Calculated properties

Within HISS, Ba2IrZnN (space group P4/mmm) (uniaxial [110] strain of +1%) (remark: without LO-TO splitting) is found to have a highest optical phonon frequency at Γ of 814 cm^-1.
Experimentally, unstrained AlB2 (hexagonal AlB2-type, P6/mmm) has a highest zone-centre phonon of 980 cm⁻¹ (Raman scattering). Within r2SCAN, AlB2 (aluminum diboride) (space group P6/mmm) (lattice parameters set to MgB2 values) (remark: without LO-TO splitting) is found to have a highest optical phonon frequency at Γ of 918 cm^-1.
Within HSE06+D3, HfSe2Br2 (space group C2/m) (remark: without LO-TO splitting) is found to have a highest optical phonon frequency at Γ of 329 cm^-1.
ordered GaP0.4As0.6 (space group R3m) was studied in r2SCAN (remark: without LO-TO splitting), where its highest optical phonon frequency at Γ equals 376 cm^-1.
Within Stillinger-Weber (force field), ordered Hg0.2Zn0.8S0.2Te0.8 (space group I-4) (remark: without LO-TO splitting) is found to have a highest optical phonon frequency at Γ of 409 cm^-1.
Mn2ZrF8·6H2O (space group C2/c) was studied in r2SCAN+U+rVV10 (remark: without LO-TO splitting), where its highest optical phonon frequency at Γ equals 3500 cm^-1.
Hf2RhCu3 (space group P4mm) (under 16 GPa) was studied in PET-OMat-S (machine-learned potential) (remark: without LO-TO splitting), where its highest optical phonon frequency at Γ equals 227 cm^-1.
LaInSe3 (space group P2_1/m) (lattice parameters set to YInSe3 values) was studied in r2SCAN (remark: without LO-TO splitting), where its highest optical phonon frequency at Γ equals 269 cm^-1.